Simulation summary

La2AuSi [Amm2] by r2SCAN meta-GGA → formation energy from the elements -0.8 eV/atom
tetragonal LaRu2Ga2B [P4/mmm] by anisotropic Eliashberg theory in r²SCAN → Tc within anisotropic Migdal-Eliashberg theory at the r2SCAN level 0.0 K
orthorhombic EuSeO3 [Pmn21] by r2SCAN meta-GGA → formation energy from the elements -1.9 eV/atom
rhombohedral NaNbO3 [R3m], +6.75% shear strain between [1-100] and [11-20] by GLLB-SC (remark: doubtful: the cells may differ in a second way, such as a distortion that only some of them made, so their differences needn't come from the stated change) → average electron effective mass 0.61 m_0
hexagonal Fe2P [P-62m] by GGA-PBE → cell volume per atom 11 Å^3/atom [lab value: volume 11.42 Å³/atom (85 K, diffraction)]
rhombohedral CaTi4N5 [R-3m] by anisotropic Eliashberg theory in PBEsol → superconducting transition temperature from anisotropic Eliashberg theory 8.0 K
triclinic Fe3Ti5O12 [P1] by r²SCAN+U → formation energy from the elements -2.7 eV/atom
pyrochlore Lu2V2O7 by r²SCAN+U+rVV10 → net spin moment 0.2 Bohr magnetons per atom [lab value: net moment 0.176 μB/atom (at 5 K, by magnetisation measurements, on a polycrystal)]
rhombohedral Pb2Ta3S6 [R3m] by r2SCAN meta-GGA → current spin polarization P (majority minus minority) 0.0 %, minimum directional plasma frequency 0.67 eV, intraband plasma frequency maximised over crystal directions 5.04 eV, resistivity–MFP product 19.2 10⁻¹⁶ Ω m², resistivity × electron MFP, best axis 13.0 10⁻¹⁶ Ω m², (ρλ)_max (worst axis) 423.9 10⁻¹⁶ Ω m²
GaBP2 [R3m] by PBE+D3(BJ) → lattice parameter a 3.506 Å, c-axis lattice parameter 17.61 Å, D_calc 3.786 g/cm³, mean nearest-neighbor separation 2.067 Å, shortest center-to-vertex distance in the B coordination polyhedron 1.952 Å, maximum first-shell bond length around boron 2.111 Å
MgHgS2 [P-4m2], -3% uniaxial strain along [001] by MS2 → cell volume per atom 24 Å^3/atom
tetragonal Sm2Th3O9 [I-4m2] by r2SCAN meta-GGA → formation energy from the elements -4.0 eV/atom
Th2Pd2Se [I4/mmm], wavelength: 633, thickness: 10 by r²SCAN+rVV10 → chroma C* 6, solar absorption efficiency of a flat surface 46 %, daylight transmittance at a film thickness of 10 nm 33 %, spectral bandwidth of optical hyperbolicity 0.57 eV, absolute reflectance anisotropy between polarizations at 633 nm 7 points
trigonal Tl3BrCl2 [P-3m1] by r²SCAN+rVV10 → net spin moment 0.0 Bohr magnetons per atom
PbF2 [Fm-3m], at 20 GPa by r2SCAN meta-GGA → cell volume per atom 15 Å^3/atom [lab value: PbF2 (Fm-3m) at ambient pressure: volume 17.46 Å³/atom (diffraction)]
antifluorite K2O [Fm-3m] by HSE06 hybrid DFT → calculated direct gap Eg^dir 3.58 eV, D_calc 2.39 g/cm³, E_hull (compound itself excluded from the hull) -151 meV atom⁻¹ [lab value: density 2.32 g/cm³ (cubic, 298 K)]
cubic SrCl2, +2% biaxial strain in the (001) plane by DFT-LDA (remark: without LO-TO splitting) → top zone-centre optical mode 198 1/cm
L12 Ni3Ge, at 4 GPa by GGA-PBEsol → softest optical mode frequency at q = 0 (negative if unstable) 178.8 1/cm
ZrOsB [Pmma] by r2SCAN meta-GGA → bulk modulus 257 GPa
cubic MoReO6 [Fm-3m] by r2SCAN meta-GGA → calculated energy band gap 0.0 eV
cubic CdTe, -1% biaxial strain in the (001) plane by Stillinger-Weber (force field) → softest optical mode frequency at q = 0 (negative if unstable) 170.5 1/cm
Al3S2 [R32] by SevenNet-l3i5 (machine-learned potential) → softest optical mode frequency at q = 0 (negative if unstable) 48.55 1/cm
monoclinic Li6SiS4I2 [Cc] by r2SCAN meta-GGA → cell volume per atom 22 Å^3/atom
monoclinic Sc2TiO5 [C2/m] by r2SCAN meta-GGA → cell volume per atom 11 Å^3/atom